First-principles data

Formula  Space group  System  Theory  Result  lab value
C8H4K2O4  P21/c  -  DFT-HSE06  calculated electronic band gap 4.53 eV  -
S$_3$SeVW  P3m1  +1.5% biaxial strain in the (0001) plane, other dimensions held  MS2  net magnetic moment μ 0.17 μB per atom  -
Mn$_5$Nb$_2$Ti$_3$  Amm2  -  DFT-r2SCAN  formation energy per atom -0.08 eV per atom  -
As$_2$CaHK$_3$O$_8$  C2/m  -  DFT-r2SCAN  44 component of the elastic stiffness tensor in Voigt notation 16.8 GPa; 55 component of the elastic stiffness tensor in Voigt notation 40.1 GPa; 66 component of the elastic stiffness tensor in Voigt notation 27.6 GPa; 15 component of the elastic stiffness tensor in Voigt notation 15.0 GPa; 25 component of the elastic stiffness tensor in Voigt notation -6.7 GPa; 35 component of the elastic stiffness tensor in Voigt notation 3.5 GPa  -
Ruddlesden–Popper O$_7$Sr$_3$Ti$_2$  I4/mmm  +1.6% biaxial strain in the (001) plane, other dimensions held  DFT-PBEsol  min. optical phonon freq. at Γ (imag. as negative) -88.55 1/cm; one-third of the trace of the high-frequency dielectric tensor 5.418; orientationally averaged refractive index in the long-wavelength limit 2.328; birefringence n$_∥$ − n$_⊥$ relative to the optic axis -0.047  unstrained O7Sr3Ti2 (I4/mmm): electronic permittivity = 4.7 (powder, infrared reflectivity fit)
AlIn$_2$N$_3$  P$\bar{3}$m1  at 3 GPa  DFT-r2SCAN  unit-cell parameter a 3.136 Å; lattice parameter c 7.773 Å; mass density 7.493 g cm⁻³; avg. NN distance r$_{NN}$ 2.194 Å; distance from indium to the closest atom in its first coordination shell 2.273 Å; d$_{max}$ from In to its first coordination shell 2.301 Å  -
SrLa2SnO6  R-3  -  DFT-PBEsol  static dielectric constant ε$_0$ 19.1  -
Cs2Pb2I2Cl3Br  Amm2  +5.4% shear strain between [100] and [001]  PET-OMat-S (machine-learned potential)  min. optical phonon freq. at Γ (imag. as negative) 19.20 1/cm  -